First-principles data

## GeSbF5 in P1
r2SCAN+rVV10 and r2SCAN results
phonon frequency ω of the mode with the highest Raman intensity: 485 cm⁻¹
strongest Raman peak area as % of total spectral area: 12
Raman scattering efficiency of the most intense mode: 43 ×10⁻⁹ per cm per sr
Raman efficiency summed over all modes: 370 ×10⁻⁹ per cm per sr
orientationally averaged clamped-ion permittivity: 2.81

## luzonite-type In0.25Ga0.75P in P-43m, no. 215
DFT (r2SCAN) results
phonon frequency ω of the mode with the highest Raman intensity: 340 cm⁻¹
strongest Raman peak area as % of total spectral area: 64
Raman scattering efficiency of the most intense mode: 760 ×10⁻⁹ per cm per sr
Raman efficiency summed over all modes: 1200 ×10⁻⁹ per cm per sr
orientationally averaged clamped-ion permittivity: 9.54

## MgCdTe2 in Pm
r2SCAN+rVV10 and r2SCAN results
phonon frequency ω of the mode with the highest Raman intensity: 115 cm⁻¹
strongest Raman peak area as % of total spectral area: 34
Raman scattering efficiency of the most intense mode: 880 ×10⁻⁹ per cm per sr
Raman efficiency summed over all modes: 2600 ×10⁻⁹ per cm per sr
orientationally averaged clamped-ion permittivity: 5.92

## Sr2TiO4 in P21/c
DFT (r2SCAN) results
phonon frequency ω of the mode with the highest Raman intensity: 778 cm⁻¹
strongest Raman peak area as % of total spectral area: 30
Raman scattering efficiency of the most intense mode: 100 ×10⁻⁹ per cm per sr
Raman efficiency summed over all modes: 340 ×10⁻⁹ per cm per sr
orientationally averaged clamped-ion permittivity: 3.46
experiment: Sr2TiO4 (I4/mmm): electronic permittivity = 4.5 (powder, infrared reflectivity fit)

## La3WO6(BO3) in P6_3, no. 173
DFT (r2SCAN) results
phonon frequency ω of the mode with the highest Raman intensity: 800 cm⁻¹
strongest Raman peak area as % of total spectral area: 19
Raman scattering efficiency of the most intense mode: 130 ×10⁻⁹ per cm per sr
Raman efficiency summed over all modes: 680 ×10⁻⁹ per cm per sr
orientationally averaged clamped-ion permittivity: 4.21

## 8H-silicon carbide in P6_3mc, no. 186
DFT (r2SCAN) results
phonon frequency ω of the mode with the highest Raman intensity: 792 cm⁻¹
strongest Raman peak area as % of total spectral area: 31
Raman scattering efficiency of the most intense mode: 45 ×10⁻⁹ per cm per sr
Raman efficiency summed over all modes: 140 ×10⁻⁹ per cm per sr
orientationally averaged clamped-ion permittivity: 6.59
experiment: SiC (F-43m): electronic permittivity = 6.52

## Mg2AsPO7 in Cm
DFT (r2SCAN) results
phonon frequency ω of the mode with the highest Raman intensity: 851 cm⁻¹
strongest Raman peak area as % of total spectral area: 27
Raman scattering efficiency of the most intense mode: 55 ×10⁻⁹ per cm per sr
Raman efficiency summed over all modes: 200 ×10⁻⁹ per cm per sr
orientationally averaged clamped-ion permittivity: 2.80

## ordered Mg0.5Zn0.5Se in Pmn2_1, no. 31
r2SCAN+rVV10 and r2SCAN results
phonon frequency ω of the mode with the highest Raman intensity: 61 cm⁻¹
strongest Raman peak area as % of total spectral area: 22
Raman scattering efficiency of the most intense mode: 23 ×10⁻⁹ per cm per sr
Raman efficiency summed over all modes: 100 ×10⁻⁹ per cm per sr
orientationally averaged clamped-ion permittivity: 5.19

## ThIr3B2 in P6/mmm, no. 191
DFT (r2SCAN) results
phonon frequency ω of the mode with the highest Raman intensity: 513 cm⁻¹

## LaYV2O8 in I-4m2, no. 119
DFT (r2SCAN) results
phonon frequency ω of the mode with the highest Raman intensity: 378 cm⁻¹
strongest Raman peak area as % of total spectral area: 25
Raman scattering efficiency of the most intense mode: 260 ×10⁻⁹ per cm per sr
Raman efficiency summed over all modes: 1100 ×10⁻⁹ per cm per sr
orientationally averaged clamped-ion permittivity: 3.95

## Rb3V5O14 in P31m, no. 157
DFT (r2SCAN) results
phonon frequency ω of the mode with the highest Raman intensity: 710 cm⁻¹
strongest Raman peak area as % of total spectral area: 13
Raman scattering efficiency of the most intense mode: 330 ×10⁻⁹ per cm per sr
Raman efficiency summed over all modes: 2600 ×10⁻⁹ per cm per sr
orientationally averaged clamped-ion permittivity: 4.03

## YInSeS in P-6m2, no. 187
r2SCAN+rVV10 and r2SCAN results
phonon frequency ω of the mode with the highest Raman intensity: 200 cm⁻¹
strongest Raman peak area as % of total spectral area: 80
Raman scattering efficiency of the most intense mode: 2100 ×10⁻⁹ per cm per sr
Raman efficiency summed over all modes: 2600 ×10⁻⁹ per cm per sr
orientationally averaged clamped-ion permittivity: 8.17